Simulation summary

[vdW-DF2] monoclinic Nb2PtCu (C2/m): volume = 17.0 Å³ per atom
[DFT-r2SCAN] K2NiF4-type dicalcium silicate, P = 4 GPa: volume = 10.4 Å³ per atom [expt.: Ca2SiO4 (P21/c) at ambient pressure: volume 12.32 Å³/atom (diffraction)]
[r2SCAN+rVV10] trigonal BaInP (P3m1): volume = 30.9 Å³ per atom
[DFT-r2SCAN] cubic Sr2MgSbO6 (Fm-3m): volume = 12.8 Å³ per atom
[DFT-PBEsol] orthorhombic NbMoIr2Co4 (Cmmm): volume = 12.4 Å³ per atom
[HISS] cubic Ni2Al3In (Pn-3m): volume = 16.0 Å³ per atom
[r2SCAN+rVV10] rhombohedral Rb3Tl3PbCl8 (R-3m): volume = 35.5 Å³ per atom
[DFT-r2SCAN] hexagonal Sc2WB6 (P6/mmm): volume = 9.3 Å³ per atom
[DFT-r2SCAN] tetragonal CaRu2BSnSi (P4mm): volume = 16.6 Å³ per atom
[DFT-r2SCAN] hexagonal Sc6NiTe2 (P-62m): volume = 21.7 Å³ per atom
[DFT-r2SCAN] Cr2Ni9Ge (P4/mmm): volume = 11.0 Å³ per atom
[DFT-r2SCAN] tetragonal Sc8SnS4 (I4/m): volume = 20.6 Å³ per atom
[r2SCAN+U] MgNiF6 (R-3): volume = 11.0 Å³ per atom
[DFT-r2SCAN] orthorhombic NaLi8Co12Al15 (Cmmm): volume = 13.7 Å³ per atom
[r2SCAN+U] monoclinic NaV4O9 (Pc): volume = 12.0 Å³ per atom